{"compound": "C14H4S12", "space_group": "P21", "system": "uniaxial strain ∥ [100]: -0.8%", "method": "HSE06+D3", "cell parameter a [Å]": 6.433, "b [Å]": 18.23, "lattice constant c [Å]": 9.026, "ρ [g/cc]": 1.851, "mean distance to the closest neighbouring atom [Å]": 1.432, "minimum distance from S to its nearest neighbors [Å]": 1.730}
{"compound": "CaAgAsO4", "space_group": "Cmcm", "system": "Ge substituting for As, 1 in 4", "method": "r²SCAN", "cell parameter a [Å]": 5.890, "b [Å]": 9.352, "lattice constant c [Å]": 6.996, "doped-site bond distance d_avg, averaged over the 4 nearest neighbours [Å]": 1.757, "relative variation of the volume per atom [%]": -0.708}
{"compound": "antifluorite Rb2S", "space_group": "Fm-3m", "method": "rVV10", "cell parameter a [Å]": 7.745, "lab value": "a = 7.64 Å (CaF2 type (C1))"}
{"compound": "Pb2SnZr3O9", "space_group": "P4/mmm", "method": "r²SCAN", "cell parameter a [Å]": 4.158, "lattice constant c [Å]": 12.47, "ρ [g/cc]": 7.323, "mean distance to the closest neighbouring atom [Å]": 2.249}
{"compound": "Hg5SSeTe3", "space_group": "R3m", "system": "+0.8% biaxial strain in the (0001) plane", "method": "r²SCAN", "cell parameter a [Å]": 4.548, "lattice constant c [Å]": 54.86, "ρ [g/cc]": 7.587, "mean distance to the closest neighbouring atom [Å]": 2.721, "minimum distance from Te to its nearest neighbors [Å]": 2.814, "largest Te–ligand distance in the first coordination shell [Å]": 2.845}
{"compound": "LaAg2Al2", "space_group": "I4/mmm", "system": "uniaxial strain ∥ [110]: +3%", "method": "r²SCAN", "cell parameter a [Å]": 4.585, "lattice constant c [Å]": 10.34, "ρ [g/cc]": 6.250, "mean distance to the closest neighbouring atom [Å]": 2.766, "minimum distance from La to its nearest neighbors [Å]": 3.429, "largest La–ligand distance in the first coordination shell [Å]": 3.542}
{"compound": "Mg2HgSeTe2", "space_group": "P1", "method": "HSE", "cell parameter a [Å]": 14.84, "b [Å]": 4.498, "lattice constant c [Å]": 6.305, "ρ [g/cc]": 5.086, "mean distance to the closest neighbouring atom [Å]": 2.677, "mean interatomic distance between magnesium and its 4 nearest neighbouring atoms [Å]": 2.721}
{"compound": "SrNiGa3", "space_group": "I4mm", "system": "Si on the Ga site (Si_Ga) (6-fold site), dopant: Si, 16.7%", "method": "r²SCAN", "cell parameter a [Å]": 4.258, "lattice constant c [Å]": 10.34, "doped-site bond distance d_avg, averaged over the 2 nearest neighbours [Å]": 2.304, "relative variation of the volume per atom [%]": -1.872}
{"compound": "Mn6Ga5", "space_group": "P63/mmc", "method": "GGA-PBEsol", "cell parameter a [Å]": 8.067, "lattice constant c [Å]": 4.982}
{"compound": "Rb2CoF4", "space_group": "I4/mmm", "system": "uniaxial strain ∥ [110]: -1%", "method": "r²SCAN", "cell parameter a [Å]": 4.115, "lattice constant c [Å]": 13.65, "ρ [g/cc]": 4.393, "mean distance to the closest neighbouring atom [Å]": 2.257, "minimum distance from Rb to its nearest neighbors [Å]": 2.828, "largest Rb–ligand distance in the first coordination shell [Å]": 2.929, "lab value": "unstrained Rb2CoF4 (K2NiF4 type, I4/mmm): a = 4.135, c = 13.67 Å"}
{"compound": "Ag3Zn6Ga2BO12", "space_group": "I222", "system": "+2.25% biaxial strain in the (010) plane", "method": "r²SCAN", "cell parameter a [Å]": 4.930, "b [Å]": 7.914, "lattice constant c [Å]": 14.67, "ρ [g/cc]": 6.138, "mean distance to the closest neighbouring atom [Å]": 1.872, "minimum distance from Zn to its nearest neighbors [Å]": 1.989}
{"compound": "YScHf2P4", "space_group": "P2/m", "method": "r²SCAN", "cell parameter a [Å]": 6.532, "b [Å]": 3.774, "lattice constant c [Å]": 6.596}
{"compound": "Ta4V6GeSi", "space_group": "P-3m1", "method": "r²SCAN", "cell parameter a [Å]": 4.946, "lattice constant c [Å]": 8.368, "ρ [g/cc]": 10.58, "mean distance to the closest neighbouring atom [Å]": 2.592, "minimum distance from V to its nearest neighbors [Å]": 2.397, "largest V–ligand distance in the first coordination shell [Å]": 2.574}
{"compound": "MgZn5S4Se2", "space_group": "P3m1", "system": "at 2 GPa", "method": "HSE", "cell parameter a [Å]": 3.886, "lattice constant c [Å]": 19.18, "ρ [g/cc]": 4.219, "mean distance to the closest neighbouring atom [Å]": 2.363, "minimum distance from Mg to its nearest neighbors [Å]": 2.430, "largest Mg–ligand distance in the first coordination shell [Å]": 2.469}
{"compound": "Bi3Se4", "space_group": "R-3m", "system": "(0001) in-plane biaxial strain of -2%", "method": "r2SCAN+D3(BJ)", "cell parameter a [Å]": 4.235, "lattice constant c [Å]": 38.93, "ρ [g/cc]": 7.769, "mean distance to the closest neighbouring atom [Å]": 2.888, "minimum distance from Bi to its nearest neighbors [Å]": 2.833, "largest Bi–ligand distance in the first coordination shell [Å]": 3.162, "lab value": "unstrained Bi3Se4 (R-3m): a = 4.23, c = 40.4 Å (powder XRD)"}
{"compound": "Nb2Se3", "space_group": "P21/m", "method": "r²SCAN", "cell parameter a [Å]": 6.604, "b [Å]": 3.471, "lattice constant c [Å]": 9.279, "ρ [g/cc]": 6.805, "mean distance to the closest neighbouring atom [Å]": 2.578, "conventional unit cell angle β [deg]": 104.1, "lab value": "a = 6.503, b = 3.434, c = 9.215 Å (diffraction, on the paper's own axes), density 7.012 g/cm³ (Mo2S3 type, X-ray density, X-ray diffraction)"}
{"compound": "TlSeS", "space_group": "P21/c", "system": "external pressure of 3 GPa", "method": "rev-vdW-DF2", "cell parameter a [Å]": 5.051, "b [Å]": 8.655, "lattice constant c [Å]": 7.023, "ρ [g/cc]": 6.982, "mean distance to the closest neighbouring atom [Å]": 2.507, "minimum distance from S to its nearest neighbors [Å]": 2.536}
{"compound": "Sn2GeSi3N8", "space_group": "C2/m", "system": "Pb on the Ge site (Pb_Ge), on 1 of 4 sublattice sites", "method": "r²SCAN", "cell parameter a [Å]": 10.15, "b [Å]": 5.902, "lattice constant c [Å]": 5.885, "doped-site bond distance d_avg, averaged over the 6 nearest neighbours [Å]": 2.224, "relative variation of the volume per atom [%]": 1.900}
{"compound": "TiTaNbAl5", "space_group": "P4/mmm", "method": "r²SCAN", "cell parameter a [Å]": 3.948, "lattice constant c [Å]": 8.275, "ρ [g/cc]": 5.878, "mean distance to the closest neighbouring atom [Å]": 2.792}
{"compound": "A15 Ti3Ir", "space_group": "Pm-3n", "method": "r²SCAN", "cell parameter a [Å]": 4.996, "ρ [g/cc]": 8.944, "mean distance to the closest neighbouring atom [Å]": 2.572, "minimum distance from Ir to its nearest neighbors [Å]": 2.793, "largest Ir–ligand distance in the first coordination shell [Å]": 2.793, "lab value": "a = 5.009 Å (A15)"}
{"compound": "GaBNP", "space_group": "P3m1", "system": "external pressure of 8 GPa", "method": "r²SCAN", "cell parameter a [Å]": 3.142, "lattice constant c [Å]": 5.292, "ρ [g/cc]": 4.607, "mean distance to the closest neighbouring atom [Å]": 1.759, "minimum distance from N to its nearest neighbors [Å]": 1.570, "largest N–ligand distance in the first coordination shell [Å]": 1.570}
{"compound": "Si2S", "space_group": "P21/m", "method": "r2SCAN+rVV10", "cell parameter a [Å]": 3.887, "b [Å]": 3.467, "lattice constant c [Å]": 9.611, "ρ [g/cc]": 2.310, "mean distance to the closest neighbouring atom [Å]": 2.216, "mean interatomic distance between sulfur and its 2 nearest neighbouring atoms [Å]": 2.183}
{"compound": "LiAgSe", "space_group": "F-43m", "method": "r²SCAN", "cell parameter a [Å]": 6.216, "ρ [g/cc]": 5.358, "mean distance to the closest neighbouring atom [Å]": 2.692}
{"compound": "CsHoZnTe3", "space_group": "Cmcm", "method": "vdW-DF2", "cell parameter a [Å]": 4.565, "b [Å]": 17.239, "lattice constant c [Å]": 12.023, "lab value": "a = 4.376, b = 16.721, c = 11.582 Å (153 K, diffraction, on the paper's own axes)"}
{"compound": "Zr5C4N", "space_group": "C2/m", "method": "r²SCAN", "cell parameter a [Å]": 5.747, "b [Å]": 3.318, "lattice constant c [Å]": 13.66}
{"compound": "D022 VAl3", "system": "Ru on the Al site (Ru_Al) (site 2 of 2), on 1 of 27 sublattice sites", "method": "r²SCAN", "cell parameter a [Å]": 3.738, "lattice constant c [Å]": 8.268, "doped-site bond distance d_avg, averaged over the 12 nearest neighbours [Å]": 2.698, "relative variation of the volume per atom [%]": -0.015}
{"compound": "AlB2-type YB2", "method": "PBE+D3", "cell parameter a [Å]": 3.265, "lattice constant c [Å]": 3.832, "lab value": "a = 3.298 Å (AlB2 type)"}
{"compound": "AuSn2Sb", "space_group": "R-3m", "method": "r²SCAN", "cell parameter a [Å]": 4.219, "lattice constant c [Å]": 20.06, "ρ [g/cc]": 8.960, "mean distance to the closest neighbouring atom [Å]": 2.908, "shortest interatomic distance [Å]": 2.859}
{"compound": "MgMn5O8", "space_group": "I-4m2", "system": "Re on the Mn site (Re_Mn) (site 1 of 2), on 1 of 10 sublattice sites", "method": "r²SCAN", "remark": "not the ground state; doubtful", "cell parameter a [Å]": 5.876, "lattice constant c [Å]": 9.120, "relative variation of the volume per atom [%]": 1.182}
{"compound": "SrMg4La5", "space_group": "P4/mmm", "method": "r²SCAN", "cell parameter a [Å]": 4.017, "lattice constant c [Å]": 21.41}
{"compound": "Sn6SiO8", "space_group": "F-43m", "system": "Ge substituting for Sn, 16.7% Ge", "method": "HSE", "cell parameter a [Å]": 10.30, "doped-site bond distance d_avg, averaged over the 2 nearest neighbours [Å]": 1.867, "relative variation of the volume per atom [%]": -2.150}
{"compound": "Sr2Er2Cr4O11", "space_group": "Cmmm", "method": "PBE+U", "cell parameter a [Å]": 7.847, "b [Å]": 15.27, "lattice constant c [Å]": 3.855}